r2SCAN run on Mn2SnS4 [Cmmm, orthorhombic] finished: ΔH_f = -0.83 eV/atom
MACE-MPA-0 (machine-learned potential) run on zinc-blende ZnS, +2% uniaxial strain along [110] finished: elastic strain energy = 2.057 meV atom⁻¹, longitudinal stress in uniaxial tension (+) or compression (−) = 1.629 GPa
HSE06 run on Ge2PoO6 [P-31m, trigonal] finished: computed minimum direct energy gap = 4.16 eV, density ρ = 7.38 g/cm^3, E_compound − E_competing phases = -3 meV atom⁻¹
PBEsol run on CaGaSiH [P3m1, trigonal] finished: cell volume per atom = 16.5 Å^3/atom [observed: volume = 17.26 Å³/atom (diffraction)]
r2SCAN+rVV10 run on Tl4InBrCl4 [R-3m, rhombohedral] finished: lowest zone-centre optical mode frequency = 27 cm-1, wavenumber of the highest vibrational mode at the Brillouin zone center with TO–LO splitting = 167 cm-1, mean infrared-active phonon frequency = 34 cm-1
r2SCAN+U run on Li3Co2(PO4)(P2O7) [P1] finished: maximum local magnetic moment = 2.66 Bohr magnetons, saturation magnetisation μ_0M_s = 0.00 T, energy of the lowest non-ferromagnetic order relative to the ferromagnetic state = -1 meV per magnetic atom
r2SCAN run on NaLuW [I-4, tetragonal] finished: ion-clamped dielectric constant = 3.87, lowest zone-centre optical mode frequency = 85 cm-1, wavenumber of the highest vibrational mode at the Brillouin zone center with TO–LO splitting = 922 cm-1
r2SCAN run on Ti2Rh6H [Fm-3m] finished: density ρ = 10.43 g/cm^3, cohesion energy = 5.55 eV/atom, N(E_F) = 0.50 per eV per atom
HSE06 run on PbPdO2 [Imma] finished: computed minimum direct energy gap = 1.59 eV
r2SCAN run on CsCo2F6 [Fd-3m, cubic] finished: maximum local magnetic moment = 2.86 Bohr magnetons, saturation magnetisation μ_0M_s = 0.00 T, unsigned degree of spin polarisation at E_F = 0.0 %, energy of the lowest non-ferromagnetic order relative to the ferromagnetic state = -30 meV per magnetic atom
r2SCAN run on K2Cd2SnP [P4mm] finished: cell volume per atom = 28.7 Å^3/atom
r2SCAN+rVV10 run on Ba(N3)2 [P21/m] finished: density ρ = 3.31 g/cm^3, E_compound − E_competing phases = 55 meV atom⁻¹, cohesion energy = 4.72 eV/atom [observed: density = 3.22 g/cm³]
PBEsol run on wurtzite AlN [P63mc], -1.5% uniaxial strain along [1-100] finished: electron band mass = 0.30 m₀
PBEsol run on OsAl2 [I4/mmm], +1% biaxial strain in the (110) plane finished: a-axis length = 3.164 Å, unit cell dimension c = 8.371 Å, density ρ = 9.678 g/cm^3, average nearest-neighbor distance = 2.598 Å, shortest bond length from Os to its first coordination sphere = 2.598 Å, largest Os–ligand distance in the first coordination shell = 3.164 Å [observed: unstrained OsAl2 (I4/mmm): a = 3.162, c = 8.302 Å]
r2SCAN+rVV10 run on Zr3Pd4As4 [P-43m, cubic] finished: density ρ = 7.51 g/cm^3, E_compound − E_competing phases = 158 meV atom⁻¹, cohesion energy = 5.15 eV/atom
the RPA on formation and cohesion (on PBEsol's orbitals) run on BaCd2Sn2 [I4/mmm, tetragonal] (remark: from white Sn) finished: RPA-calculated E_form = -0.46 eV/atom
LDA run on MoSeTe [Cm, monoclinic], 2D sheet, 2 layers (remark: doubtful: it includes the strain energy of another functional's geometry) finished: cleavage energy E_cl = 0.24 J m⁻²
r2SCAN+rVV10 run on AgNbCl6 [R-3, rhombohedral] (remark: without LO-TO splitting) finished: ω_max(Γ) = 366 cm-1
LDA run on BaAgBi [P63/mmc, hexagonal] finished: computed bandgap = 0.00 eV
PBE run on Hf2Ge [I4/mcm, tetragonal], -2.4% biaxial strain in the (001) plane finished: cell volume per atom = 19.0 Å^3/atom
PBEsol run on InAl3As4 [P-43m] finished: ΔH_f = -0.37 eV/atom
r2SCAN run on S-phase MgCuAl2 (001) surface, 14.1 Å film finished: electronic density of states near the Fermi level (within about 0.2 eV) = 0.344 states/eV per atom
MACE-MPA-0+D3(BJ) (machine-learned potential) run on ordered Hf0.8Zr0.2Se2 [C2/m, monoclinic], 2D sheet, 2 layers finished: cleavage energy E_cl = 0.47 J m⁻²
r2SCAN run on Pt2Si [I4/mmm] finished: basal-plane ρλ = 17.29 10⁻¹⁶ Ω m², product of resistivity and electron mean free path along the c direction = 6.380 10⁻¹⁶ Ω m²
r2SCAN run on Ca2Pd2In [C2/c, monoclinic] finished: ΔH_f = -0.77 eV/atom
PBE run on SrAs2O6 [P-31m] finished: min. optical phonon freq. at Γ (imag. as negative) = 124.3 cm-1
r2SCAN run on ordered K0.75Na0.25SrBi [P-3m1, trigonal] finished: magnetization M = 0.00 Bohr magnetons per atom
PBE+D3(BJ) run on Mo2ReS3Se3 [Cm, monoclinic], 2D sheet, 1 layer finished: cleavage energy E_cl = 0.58 J m⁻²
PBE run on Cs2CN2 [C2/m, monoclinic] finished: magnetization M = 0.00 Bohr magnetons per atom
PBE run on ordered In0.5Al0.5P [P-4m2, tetragonal] finished: cell volume per atom = 23.4 Å^3/atom
r2SCAN run on CuVO3 [R3c, rhombohedral] (remark: without LO-TO splitting) finished: ω_max(Γ) = 780 cm-1
r2SCAN run on CaCu3O4 [Pm-3n, cubic] finished: density ρ = 5.74 g/cm^3, cohesion energy = 4.54 eV/atom